Simulation summary

With r2SCAN with HSE06 band edges, we obtain for lanthanum on the strontium site in Sr2Zr3O8 (space group No. 12) (remark: further charges may be stable) a no. of unpaired e⁻ (charge +1) of 0.00 and a no. of unpaired e⁻ (charge 0) of 1.
Calculations on Y2Rh3Si (space group No. 166) with r²SCAN yield a worst-axis resistivity scaling figure of merit ρ0 × λ of 19.8 ×10⁻¹⁶ Ω m².
With r2SCAN+SOC, we obtain for Sr2CaSnS4 (space group P2/m) a SOC-induced valence-band spin splitting of 0.00 meV, a valence-band spin-splitting strength αv of 0.00 eV Å, a SOC-induced conduction-band spin splitting of 0.00 meV and a CB spin-splitting coefficient α of 0.00 eV Å.
Calculations on strontium on the silver site in AgInW2O8 (space group No. 13) with HSE06 (remark: further charges may be stable) yield a (0/+) donor level above the valence band of 2.86 eV and a (0/+) donor level below the conduction band of 0.66 eV.
As measured, LiF (Fm-3m) has a refractive index of 1.39 (at 580 nm). Calculations on LiF with revPBE+D3 (remark: of the electrons alone, at long wavelengths) yield a n of 1.43 and a Δn of 0.000.
Calculations on the (110) surface plane of orthorhombic RuB2 with r²SCAN yield a specific surface energy of 2.19 J/m².
Calculations on germanium on the phosphorus site in CdSbP (space group No. 5) (Δμ at the growth limit of lowest defect ΔHf) with r2SCAN+rVV10 with HSE06 band edges yield an energy of formation for net charge 0 with the electron chemical potential at the VBM of 1.08 eV and an energy of formation for net charge -1 with the electron chemical potential at the VBM of 1.08 eV.
Calculations on Mn3Pd4Pt (space group No. 65) with r²SCAN yield a Pt local moment of 0.10 Bohr magnetons.
Calculations on Y4BiPdTe3 (space group No. 160) with r2SCAN+rVV10 yield an incompressibility of 71 GPa.
With r²SCAN, we obtain for Ni7Pd (space group No. 225) a magnetic moment per atom of 0.70 Bohr magnetons per atom.
With LDA, we obtain for cubic CsSnCl3 (space group No. 221) (remark: without LO-TO splitting) a highest-frequency Γ mode without LO–TO splitting of 137 1/cm.
Calculations on ThPtIn (space group No. 189) with r²SCAN yield an occupation n_6d per Th atom of 2.7, a normalized first moment of the occupied Th 6d projected density of states about EF of -2.82 eV, an occupation n_5f per Th atom of 0.5, a normalized first moment of the occupied Th 5f projected density of states about EF of -2.03 eV, an occupation n_5d per Pt atom of 8.8 and a normalized first moment of the occupied Pt 5d projected density of states about EF of -3.84 eV.
With r²SCAN, we obtain for AgBiTeO6 (space group No. 163) an average Bader volume of Ag of 18.6 Å³, an average Bader volume of Bi of 13.4 Å³, an average Bader volume of Te of 8.9 Å³ and an average Bader volume of O of 14.5 Å³.
Calculations on GdMnSb2O8 (space group No. 3) with PBEsol (remark: doubtful: the cell and its end members may not have kept one structure) yield a mixing enthalpy with respect to P2/c GdSbO4 and P2/c MnSbO4 of 59.79 meV atom⁻¹.
Calculations on SrSn2As2(0001) on MgB7(011) with r2SCAN+rVV10 yield a shortest film–substrate distance of 2.34 Å and an interface dipole of -1.40 eV.
Calculations on BiTe2S (space group No. 63) with r2SCAN+rVV10 yield a heat of formation of -0.10 eV atom⁻¹.
Calculations on MgTi5Co4 (space group No. 123) with r²SCAN yield a titanium 3d density of states at the Fermi energy per eV per titanium atom of 0.79 and a cobalt 3d density of states at the Fermi energy per eV per cobalt atom of 0.17.
With PBEsol, we obtain for SrLaNi4 (space group No. 216) a lowest ω_opt(Γ) (< 0 if imaginary) of 112.8 1/cm, an e-ph coupling constant of 0.438 and an electron mean free path at 300 K of 3.502 nm.
With r²SCAN, we obtain for diamond cubic Si (space group Fd-3m) (at 600 K) a cubic force at classical thermal amplitudes (% of harmonic) of 19, a four-phonon share of heat-carrying phonon scattering in per cent of 15 and a Wigner coherence term as a percentage of total κL of 1.
With r2SCAN+U, we obtain for Bi2ZnMnO6 (space group No. 99) an avg. Bader charge (Bi) of 1.95 e, an avg. Bader charge (Zn) of 1.36 e, an avg. Bader charge (Mn) of 1.94 e and an avg. Bader charge (O) of -1.20 e.
Calculations on BiInO3 (space group No. 161) with r²SCAN yield an energy above hull (E_hull) of 31 meV atom⁻¹, a cohesive energy (E_coh) of 4.18 eV atom⁻¹, a mass per unit volume of 8.52 g cm⁻³ and a formation energy with SOC of -1.443 eV atom⁻¹.
Calculations on InGaAl2P4 (space group No. 8) with HSE06 yield a calculated minimum vertical band gap of 2.527 eV.
Calculations on LiEu2IrO6 (space group No. 14) with r²SCAN yield a Drude plasma energy ħΩ_p of 0.57 eV, a √⟨v_F²⟩ of 0.47 ×10⁵ m/s, a ρ0 × λ of 82.5 ×10⁻¹⁶ Ω m², a lowest free-carrier plasma energy of 0.39 eV, a maximum plasma frequency of 0.71 eV and a ρλ product along the best axis of 59.7 ×10⁻¹⁶ Ω m².
When Cu2GeSe3 (Cc) is measured, the formation enthalpy is -173.9 kJ/mol (powder, 298 K, EMF with a solid Cu+ electrolyte). Calculations on Cu2GeSe3 (space group No. 36) with HSE06 (remark: doubtful: it includes the strain energy of another functional's geometry) yield a heat of formation of -0.34 eV atom⁻¹.
With PBEsol, we obtain for ScNiSn (space group No. 216) an elastic stiffness coefficient c44 of 36.13 GPa, a ν_VRH of 0.314, a longitudinal acoustic velocity (polycrystalline average) of 5.028 km s⁻¹, a transverse acoustic velocity vT in polycrystalline form of 2.621 km s⁻¹ and a Debye temperature from elastic constants of 328.3 K.
With r2SCAN+rVV10, we obtain for SrBiVO5 (space group No. 2) a rigidity modulus of 28 GPa and a Young's modulus of 69 GPa.
Calculations on Nd2ZnSi3 (space group No. 191) with r²SCAN yield a mass per unit volume of 5.90 g cm⁻³, a formation energy ΔEcp relative to the most competing phases of 18 meV atom⁻¹ and a DOS(EF) of 0.24 per eV per atom.
Calculations on CaMgTi4O10 (space group No. 38) with r2SCAN+D3(BJ) (remark: doubtful) yield an average electron effective mass of 1.33 m₀.
Calculations on Zn5Si (space group No. 189) with PET-OMat-S (machine-learned potential) yield a volume of 15.6 Å3/atom.
With HSEsol, we obtain for Rb4LiSn8TeBr3Cl16 (space group No. 1) a volume of 29.9 Å3/atom.
Calculations on Ba7H12Cl2 (space group P-6) with r2SCAN shifted to the HSE06 gap yield a n(0) of 1.89, a high-frequency relative permittivity of 3.59, a RI at 589 nm of 1.95, a long-wavelength birefringence of 0.023, a birefringence at 589 nm of 0.030 and an Abbe number Vd of 22.
With r2SCAN+rVV10, we obtain for the (110) surface of KAgSe (space group P4/nmm) (ending in half a plane of Ag over KSe) an isotropic surface stress f (tensile positive) of -0.2 N/m.